Calculated properties

1. RaRhF6 in R-3m: r²SCAN magnetisation 0.095 T
2. CaFeO2Cl in C2/m, (20-1) facet, outermost layer OCl, subsurface Fe: r²SCAN+U moment within spheres of topmost atoms (Fe) 3.76 μB
3. Ti2CoGa3 in P63/mmc: r²SCAN interband ε2 (3 eV) 14, interband ε2 (5 eV) 12
4. Re (0001) deposited on SrO2 (001): r²SCAN+rVV10 (remark: this method failed a lab check: work of separation) work of separation 5.02 J/m²
5. MgCdHf2Ti2O10 in Cm: HSE06+BSE binding energy of the lowest direct exciton 0.943 eV, energy of the lowest bright exciton 3.934 eV, onset of strong absorption (10 per μm) 3.949 eV, reflectance at 589 nm 13.64 %, refractive index at 589 nm 2.171
6. Y(SeO3)F in P2_1/m, holes: HSE06 + SOC Seebeck coefficient at 900 K (doping 1e+18 per cm³) 787 μV/K, Seebeck coefficient at 900 K (doping 1e+19 per cm³) 589 μV/K, Seebeck coefficient at 900 K (doping 1e+20 per cm³) 390 μV/K, Seebeck coefficient at 900 K (doping 1e+21 per cm³) 194 μV/K
7. Cs2PtBi2 in Cmcm: revTPSS computed smallest direct gap 0.477 eV
8. TlGd(PO4)2 in I-4m2: r²SCAN energy above hull 26 meV/atom, cohesive energy 5.45 eV/atom, density 6.24 g/cm³, formation energy with spin-orbit coupling -2.467 eV/atom
9. K2CeAs2O6 in P-3m1: r²SCAN mean Bader basin volume (K) 19.6 Å³, mean Bader basin volume (Ce) 15.9 Å³, mean Bader basin volume (As) 22.2 Å³, mean Bader basin volume (O) 16.8 Å³
10. YNp5P6 in C2/m: r²SCAN sizes of spin moments (with spin-orbit coupling, Np) 3.37 μB, net spin moment (with spin-orbit coupling) 18.62 μB per formula unit
11. Ca4MgSi2N6 in Fddd, Si vacancy: r²SCAN with HSE06 band edges transition level above valence band (+2/+1) 1.21 eV, transition level below conduction band (+2/+1) 2.44 eV, transition level above valence band (+1/0) 1.58 eV, transition level below conduction band (+1/0) 2.06 eV, transition level above valence band (0/-1) 1.94 eV, transition level below conduction band (0/-1) 1.70 eV
12. LaGeN2F in Cmcm: r²SCAN electron effective mass 0.69 m_e
13. I41/a SrWO4(101) on C2/c LaNbO4(110): r²SCAN+rVV10 work of separation 1.49 J/m², shortest distance across 2.44 Å, interface dipole 0.00401 eV
14. SiO2 (101) [P4_12_12] deposited on In6WO12 (0001): r²SCAN+rVV10 work of separation 2.11 J/m², shortest distance across 1.63 Å, interface dipole 1.68 eV
15. Ga2Ge2O7 in P2_1/c, electrons: HSE06 + SOC highest power factor over relaxation time (300 K) 2.3 ×10¹⁰ W/(m K² s), highest power factor over relaxation time (600 K) 6.5 ×10¹⁰ W/(m K² s), highest power factor over relaxation time (900 K) 12 ×10¹⁰ W/(m K² s)
16. Ca3Ni6PtC2 in R-3m: r²SCAN resistivity times mean free path along worst axis 36.6 ×10⁻¹⁶ Ω m²
17. LaYScAlO6 in P-1, (010) facet: r²SCAN surface energy 1.42 J/m2
18. Sr4Si3GeF4 in Pm: TASK hole mass (harmonic mean over directions) 1.528 m_e
19. NiSi2/Cd2SeTe (110) interface: r²SCAN interface energy 1.02 J/m²
20. Fe7Sn8 in P2/m: r²SCAN net spin moment (with spin-orbit coupling) 16.93 μB per formula unit
21. C9H16O5S in P2_1: r²SCAN + SOC valence spin splitting 0.00 meV, conduction spin splitting 0.00 meV
22. Ca5AgIn4 in P4/mmm: r²SCAN width of hyperbolic range 0.00 eV, mean interband ε2 from 800 to 2500 nm 20
23. interface of AgNbO3 with CaSnxGe1−xO3 (x = 0.5), pseudomorphic on SrTiO3(001): a dielectric-dependent hybrid + SOC (remark: this method failed a lab check: barrier for electrons) electron barrier from the first layer into the second 1.02 eV
24. Ca3HfSi2O9 in P2_1/c: a hybrid's calculation of manganese's light (HSE06 ΔSCF on r²SCAN+U's structure, scaled to measurement) energy of Mn²⁺'s emission 2.137 eV